Computed values

When CoFe₂Pt₅ in Pbam, #55 is calculated with r2SCAN, the magnitude of the Fe spin magnetic moment with spin-orbit coupling is 3.46 μB, the magnitude of the Co spin magnetic moment with spin-orbit coupling is 2.13 μB, the magnitude of the Pt spin magnetic moment with spin-orbit coupling is 0.40 μB and the net spin magnetisation including spin-orbit coupling is 10.66 μB per formula unit.
When Mg5CdS6 in C2/m is calculated with r2SCAN, the κph,a (300 K, r2SCAN BTE) is 4.50 W/m-K, the BTE-calculated b-direction phonon thermal conductivity κph at 300 K in r2SCAN is 4.31 W/m-K, the phonon thermal conductivity along the c axis at 300 K from r2SCAN Boltzmann transport calculations is 4.73 W/m-K, the thermal-conductivity-weighted median phonon mean free path at 300 K from r2SCAN BTE calculations is 23.4 nm, the average lattice thermal conductivity κL at 300 K without isotope scattering (Boltzmann transport equation, r2SCAN) is 4.50 W/m-K and the r2SCAN BTE 4ph share of heat-carrying phonon scattering at T = 300 K is 12.3 %.
When Au₄CuSi in P4/mmm, #123 is calculated with AM05, the average volume per atom is 17 A^3/atom.
When 4H-S₂Sn is calculated with r²SCAN+rVV10, the Δa/a0 in percent at a ΔV/V0 of 1% is 0.09 and the percent expansion of the c axis for 1% volume expansion is 0.82.
When ordered Hg₀.₅Cd₀.₅S in Pmn2₁, #31 is calculated with r²SCAN with spin–orbit coupling (remark: The undoped crystal's own electrons and holes change the coefficient by 10 μV/K or more up to 10¹⁸ per cm³ at 600 K and up to 10¹⁹ at 900 K, and the second set's often at heavier doping and lower temperature too. Those values, of which some even have their sign reversed, hang on the gap, and on giving electrons and holes the same relaxation time. r2SCAN usually makes a gap too narrow. HSE06 gives these bands a gap of 1.25 eV), the Seebeck coefficient α at 600 K without doping is -440 μV/K and the Seebeck coefficient α at 900 K without doping is -289 μV/K.
We ran r²SCAN+rVV10 on Br₄ITl in C2/c, #15 and found that its m*e (∥ layers) is 1.2 m₀, its density-of-states mass of conduction electrons is 1.1 m₀, its NC (300 K) is 2.8e+19 cm⁻³, its energy distance from the lowest conduction band to the next is 0.29 eV, its hole effective mass mp* is 2.6 m₀ and its in-plane effective mass of holes is 1.9 m₀.
When CrS in P6₃/mmc, #194 is calculated with HSE06 (remark: not the ground state), the net magnetic moment μ is 1.7 Bohr magnetons per atom.
When Am₃CeCr₄O₁₂ in Pm, #6 is calculated with HSE06, the calculated electronic band gap is 2.1 eV.
We ran SevenNet-l3i5 (machine-learned potential) on Ba₂CuFO₂ in R-3m, #166 and found that its bulk modulus B0 is 41 GPa.
When Ca₁₁In₉Zn₄ in Cmmm, #65 is calculated with r2SCAN, the average Ca Bader charge is 1.30 e, the average Zn Bader charge is -1.00 e and the average In Bader charge is -1.15 e.
When C16H18BrNO4 in P21 is calculated with r²SCAN+rVV10, the density-of-states mass of conduction electrons is 11 m₀, the NC (300 K) is 8.8e+20 cm⁻³, the energy distance from the lowest conduction band to the next is 0.10 eV, the hole effective mass mp* is 11 m₀, the hole density-of-states effective mass is 6.3 m₀ and the hole effective density of states (Nv) at 300 K is 4e+20 cm⁻³.
We ran r2SCAN on Co₂LaZn in R3m, #160 and found that its ħω_p (intraband, unscreened) is 3.56 eV, its minimum principal-axis bare plasma energy ħω_p,min is 2.72 eV, its lowest plasmon frequency is 12.28 eV, its plasmonic figure of merit −ε′/ε″ at 633 nm is 0.03, its solar absorptance of an opaque sample is 43 % and its VLT (10 nm film) is 24 %.
When InS in Pnnm is calculated with r2SCAN (remark: without LO-TO splitting), the ω_max(Γ) is 338 cm-1. As measured, it has a highest zone-centre phonon of 317.6 cm⁻¹ (single crystal, 300 K, Raman scattering).
When B₂O₆TiZn in P2₁/c, #14 is calculated with r2SCAN, the energy above the convex hull is 72 meV/atom, the atomisation energy per atom is 6.13 eV/atom and the density ρ is 4.08 g/cm^3.
When Mg₄Se₂SnTe₃ in R3m, #160 ((0001) biaxial strain, ε = -1%) is calculated with r2SCAN (remark: without LO-TO splitting), the ω_max(Γ) is 297 cm-1.
When the half-Heusler PdSbSc (111) surface (Sc termination above Pd, from the bulk band edges) is calculated with r2SCAN, the E_vac − E_CBM is 3.0 eV.
When the half-Heusler BiPdSc (100) surface is calculated with r2SCAN, the work function Φ is 3.6 eV.
We ran r2SCAN on As₂BaCa₂O₈ in R-3, #148 and found that its Ba 5p electron count per atom (filled states) is 5.9, its barycentre of the filled part of the Ba 5p band referenced to the valence band edge Ev is -9.62 eV, its As 4s electron count per atom (filled states) is 0.5, its barycentre of the filled part of the As 4s band referenced to the valence band edge Ev is -7.61 eV, its As 4p electron count per atom (filled states) is 1.2 and its barycentre of the filled part of the As 4p band referenced to the valence band edge Ev is -4.16 eV.
We ran PBEsol+DMFT on CoSn2 in I4/mcm and found that its long-time d-shell moment in the paramagnet (maximum over sites) is 0.173 μB, its largest instantaneous d-shell magnetic moment is 1.393 μB and its quasiparticle mass enhancement 1/Z is 1.362.
We ran r2SCAN on the neutral V(Ca) defect in Au₃Ca₂Y in Cmmm, #65 (24 atoms per supercell) (remark: doubtful: the result may have an error that comes from the set-up or the analysis) and found that its average nearest-neighbor outward relaxation at the defect site is 0.033 Å.
We ran PBEsol+DMFT on AgCoCu₃ in R3m, #160 and found that its long-time d-shell moment in the paramagnet (maximum over sites) is 1.317 μB, its largest instantaneous d-shell magnetic moment is 1.767 μB and its quasiparticle mass enhancement 1/Z is 3.711.
We ran r2SCAN on Sr3Ag2Cd2P4 in P-3m1 and found that its lowest zone-center optical phonon frequency (negative if imaginary) is 47.11 cm-1.
When P-3m1 SnS2(0001) on P-3m1 HfS2(0001), fit 2 is calculated with r²SCAN+rVV10 with HSE06 band edges, the VBO (SnS₂ − HfS₂) is -0.516 eV and the CBO (SnS₂ − HfS₂) is -0.0792 eV.
We ran r²SCAN with HSE06 band edges on the V(Si) defect in Ag₂S₄SiZn in Pc, #7 (growth conditions giving the lowest defect formation energy) (remark: further charges may be stable) and found that its defect formation energy of the -3 charge state for EF at the valence band edge is 8.61 eV and its defect formation energy of the -4 charge state for EF at the valence band edge is 11.47 eV.